Simulation summary

WU₂ (#139) by PBEsol => cell volume per atom 18.5 A^3/atom
Ba2AsI (R-3m) by r2SCAN+rVV10 => cell volume per atom 41.2 A^3/atom
aluminium arsenide by GFN1-xTB (tight binding) => cell volume per atom 21.7 A^3/atom; vs lab value: volume = 22.67 Å³/atom (diffraction)
Cd₂HgCs₃F₉ (#164) by r2SCAN => cell volume per atom 18.4 A^3/atom
Al₄CuNi₁₅ (#123) by r2SCAN => cell volume per atom 10.9 A^3/atom
hexagonal tungsten mononitride (#187) by HISS => cell volume per atom 9.9 A^3/atom; vs lab value: volume = 10.23 Å³/atom (diffraction)
AlIn₃NP₃ (#8) by GFN1-xTB (tight binding) => cell volume per atom 22.4 A^3/atom
InZr₂N (#194) by r2SCAN+rVV10 => cell volume per atom 17.3 A^3/atom